Calculated properties

With HSE06+D3, we obtain for zircon-type HoPO₄ an energy of formation of -3.3 eV/atom. Experimentally, HoPO4 (I41/amd) has a formation enthalpy of -1972 kJ/mol (powder, 298.15 K, oxide-melt solution calorimetry).
With DFT-r2SCAN, we obtain for HfPdCu4 (F-43m) an energy of formation of -0.3 eV/atom.
With r2SCAN+rVV10, we obtain for SnInPbBr₅ (C2/c, #15) an energy of formation of -0.8 eV/atom.
Calculations on NbCoSr₃N₄ (P-1, #2) with DFT-r2SCAN yield an energy of formation of -1.0 eV/atom.
Calculations on Ru₂SnSe₄ (P2₁/c, #14) with r2SCAN+rVV10 yield an energy of formation of -0.4 eV/atom.
Calculations on Ba2AgPuO6 (I4/m) with r2SCAN+U yield an energy of formation of -2.5 eV/atom.
Calculations on InLi₆Ba₂ (P-3m1, #164) with DFT-PBEsol yield an energy of formation of -0.1 eV/atom.
Calculations on IrZrSc (Pnma, #62) with DFT-r2SCAN yield an energy of formation of -0.8 eV/atom.
With DFT-PBEsol, we obtain for Al₂Ga₂P₂BiSb (Pmm2, #25) an energy of formation of -0.2 eV/atom.
With DFT-HSE06, we obtain for Sb4AlP4As (I-4m2) an energy of formation of 0.3 eV/atom.
With DFT-r2SCAN, we obtain for BeNbZr₂B₅ (P3m1, #156) an energy of formation of -0.9 eV/atom.
With DFT-r2SCAN, we obtain for Ti2Ni3Al (P4/mmm) an energy of formation of -0.5 eV/atom.
Calculations on Ti₂ZrH₄ (I4₁/a, #88) with DFT-r2SCAN yield an energy of formation of -0.5 eV/atom.
With r2SCAN0, we obtain for BaBePO₄F (Cc, #9) an energy of formation of -3.3 eV/atom.
Calculations on Sn₂AuLa₅ (Pbam, #55) with DFT-r2SCAN yield an energy of formation of -0.8 eV/atom.
Calculations on BeO (P4₂/mnm, #136) with DFT-r2SCAN yield an energy of formation of -3.0 eV/atom. Experiment gives BeO (P63mc) a formation enthalpy of -610 kJ/mol (298 K).